The element dysprosium has a first electron affinity of 0.015 eV. The first electron affinity of tungsten is 0.82 eV.